Computed values

Task: estimate the DFT-r2SCAN result for Ni9S8 (space group Fm-3m).
Answer: stiffness coefficient c11 153 GPa, stiffness coefficient c12 78.6 GPa and stiffness coefficient c44 41.1 GPa

Task: estimate the DFT-r2SCAN result for WV (space group Cmmm).
Answer: modulus of rigidity (G) 81.0 GPa, Young's modulus (Y) 220 GPa, ν 0.36, volumetric mass density 13.4 g/cm3, bulk modulus 256 GPa and universal anisotropy index A^U 0.37

Task: estimate the DFT-r2SCAN result for Sc5Ge2Te2 (001) (space group Cmce) (terminated by 2 Sc over Ge).
Answer: work function 2.95 eV

Task: estimate the DFT-r2SCAN result for ordered Na1.5Li0.5Se (space group P-4m2).
Answer: volume 24.2 Å³ per atom

Q: What does DFT-r2SCAN give for ScRhAl (space group Pnma)?
A: The principal EFG component Vzz at the Sc site is 1.41 ×10²¹ V/m², the asymmetry parameter of the electric field gradient at Sc is 0.37, the magnitude of e²qQ/h at the Sc site is 7.50 MHz, the position of the highest-frequency peak in the scandium NQR spectrum is 1.58 MHz, the principal EFG component Vzz at the Rh site is 9.32 ×10²¹ V/m² and the asymmetry parameter of the electric field gradient at Rh is 0.28.

Task: estimate the DFT-HSE06 result for Th3P4-type Hf3N4.
Answer: bulk modulus B0 225 GPa
Measurements on Hf3N4 (I-43d) find a bulk modulus of 227 GPa (cubic (c-Hf3N4)).

Task: estimate the the RPA on formation and cohesion (on r²SCAN's orbitals) result for P2O5 (space group Fdd2).
Answer: ACFDT-RPA formation energy -2.08 eV atom⁻¹ and atomisation energy per atom within the random phase approximation (RPA) 4.79 eV atom⁻¹
When P2O5 (Fdd2) is measured, the formation enthalpy is -3096 kJ/mol for P4O10 (orthorhombic, 298 K). When P4O10 (hexagonal, R3c) is measured, the cohesive energy is 4.9512 eV per atom (0 K).

Task: estimate the DFT-r2SCAN result for La2SSe2 (space group Immm) (remark: doubtful).
Answer: hole effective mass mh* harmonically averaged over directions 0.515 m_0

Q: What does r²SCAN+rVV10 give for Ba3Bi2 (space group P-3m1)?
A: The one-dimensional rms displacement of Ba atoms at 298 K is 0.143 Å and the one-dimensional rms displacement of Bi atoms at 298 K is 0.125 Å.

Q: What does r²SCAN shifted to the HSE06 gap give for InMg2SbO6 (space group R3)?
A: The E_onset (direct absorption, α = 1/μm) is 4.26 eV, the calculated onset energy in excess of the band gap Eg is 0.19 eV, the E_onset (direct absorption, α = 10/μm) is 4.99 eV, the coefficient of direct absorption for 589 nm light is 0.00 per μm and the η_max of an ideal 0.5 μm thick solar cell (direct transitions only) is 0.0 %.

Q: What does DFT-r2SCAN give for Pd2Ag8Au (space group C2/m)?
A: The intensity reflection coefficient at 450 nm is 56 %, the intensity reflection coefficient at 550 nm is 63 %, the intensity reflection coefficient at 633 nm is 70 % and the intensity reflection coefficient at 650 nm is 71 %.

Q: What does r²SCAN+U give for Bi2NiRuO6 (space group P21/c)?
A: The principal EFG component Vzz at the Bi site is -22.4 ×10²¹ V/m², the asymmetry parameter of the electric field gradient at Bi is 0.26, the magnitude of e²qQ/h at the Bi site is 229 MHz, the position of the highest-frequency peak in the bismuth NQR spectrum is 37.9 MHz, the principal EFG component Vzz at the Ni site is 3.25 ×10²¹ V/m² and the asymmetry parameter of the electric field gradient at Ni is 0.22.

Q: What does DFT-r2SCAN give for YScAg2 (space group P4/mmm)?
A: The principal EFG component Vzz at the Y site is -3.02 ×10²¹ V/m², the asymmetry parameter of the electric field gradient at Y is 0.00, the principal EFG component Vzz at the Sc site is 0.94 ×10²¹ V/m², the asymmetry parameter of the electric field gradient at Sc is 0.00, the magnitude of e²qQ/h at the Sc site is 5.03 MHz and the position of the highest-frequency peak in the scandium NQR spectrum is 1.08 MHz.

Q: What does MS2 give for Ir3Ru3W2 (space group P-6m2)?
A: The density of electronic states g(E) within roughly 0.2 eV on either side of the Fermi level is 0.429 states/eV per atom.

Task: estimate the DFT-r2SCAN result for ThCr2Si2 (space group I4/mmm).
Answer: bulk modulus B0 116 GPa

Q: What does DFT-r2SCAN give for ordered Sr0.25Ca0.75Ag (space group P4/mmm)?
A: The stiffness coefficient c11 is 60.8 GPa, the stiffness coefficient c12 is 22.7 GPa, the stiffness coefficient c13 is 28.9 GPa, the stiffness coefficient c33 is 54.5 GPa, the stiffness coefficient c44 is 16.4 GPa and the stiffness coefficient c66 is 13.5 GPa.

Q: What does DFT-r2SCAN give for Ru3NiAs4 (space group Pm)?
A: The intensity reflection coefficient at 450 nm is 48 %, the intensity reflection coefficient at 550 nm is 48 %, the intensity reflection coefficient at 633 nm is 49 % and the intensity reflection coefficient at 650 nm is 49 %.

Q: What does DFT-r2SCAN give for Pd3Ca (space group R-3m)?
A: The hyperbolic spectral bandwidth Δ(ħω) is 0.00 eV and the absorptive part ε2 of the interband dielectric function averaged from 800 to 2500 nm is 41.

Task: estimate the DFT-HSE06 result for the (Mg_In + Si_In) complex in InP.
Answer: binding energy Eb ((Mg_In-Si_In)⁰ from Mg_In⁻ + Si_In⁺, positive means attraction) 0.32 eV

Q: What does HSE06 + SOC give for hole carriers in SnCa2S4 (space group Pnma)?
A: The maximum power factor per unit relaxation time (PF/τ) at 300 K is 7.2 ×10¹⁰ W/(m K² s) and the maximum power factor per unit relaxation time (PF/τ) at 600 K is 18 ×10¹⁰ W/(m K² s).

Task: estimate the r²SCAN+rVV10 result for cubic V (110) covered by orthorhombic TaNi3 (010).
Answer: work of interfacial separation 5.49 J m-2, shortest nearest-neighbor distance across the interface 2.35 Å and contact potential across the interface -0.205 eV

Task: estimate the DFT-r2SCAN result for Ga2IrSc (space group Cmcm).
Answer: D(EF) 0.55 per eV per atom

Task: estimate the DFT-r2SCAN result for Fe2EuAs2 (space group I4/mmm).
Answer: volume 19.1 Å³ per atom
Measurements on Fe2EuAs2 (I4/mmm) find a volume of 18.50 Å³/atom (diffraction).

Task: estimate the r²SCAN+U result for the neutral Va_Ti defect in perovskite TiGdO3 (in the titanium-rich limit).
Answer: change in net magnetic moment 4 μ_B

Task: estimate the r²SCAN+U result for CaCuSe2O6 (space group C2/c).
Answer: total magnetic moment per atom 0.00 μB per atom

Q: What does r²SCAN+U+rVV10 give for V(C4O4)(OH)·3H2O (space group P-1)?
A: The θCW is 30 K.

Task: estimate the r²SCAN+U+rVV10 result for CdVBr4 (space group C2/m).
Answer: electron effective mass along b 0.33 m_0, electron m* at 10° relative to the c axis 0.34 m_0 and CB effective mass me* at 10° from the a* direction 0.51 m_0

Task: estimate the DFT-r2SCAN result for ordered Hf2.5Zr0.5Co2 (space group P4/mmm).
Answer: density of electronic states g(E) within roughly 0.4 eV on either side of the Fermi level 0.598 states/eV per atom, spin polarization near EF 29.81 % and maximum local spin moment 1.338 μ_B

Task: estimate the r²SCAN+DMFT at 600 K with a fixed double counting result for Mo2Nb6Hf (space group C2/m).
Answer: magnetic-ion contribution to the states at the poorer edge of the DMFT gap (0 if there is no gap or a wide band sets it) 0.00 %

Task: estimate the DFT-r2SCAN result for PdTiSi (space group Pnma).
Answer: Pd–Si nearest-neighbor distance 2.41 Å and Ti–Si nearest-neighbor distance 2.63 Å

Task: estimate the r²SCAN+rVV10 result for PbAg2Cs3Br9 (space group P-3m1).
Answer: unscreened Drude plasma frequency ħω_p 1.81 eV, lowest unscreened intraband plasma energy over electric-field directions 1.66 eV, lowest volume plasmon energy Ep 1.64 eV, extent of the optically clear region above the plasmon energy 0.00 eV, solar absorptance at zero transmittance 76 % and T_vis of a 10 nm film 88 %

Q: What does r²SCAN + SOC give for holes in MgMoTeO6 (space group P21212)?
A: The Seebeck coefficient S at T = 300 K and doping concentration 1e+18 cm⁻³ is 784 μV/K, the Seebeck coefficient S at T = 300 K and doping concentration 1e+19 cm⁻³ is 586 μV/K, the Seebeck coefficient S at T = 300 K and doping concentration 1e+20 cm⁻³ is 388 μV/K and the Seebeck coefficient S at T = 300 K and doping concentration 1e+21 cm⁻³ is 196 μV/K.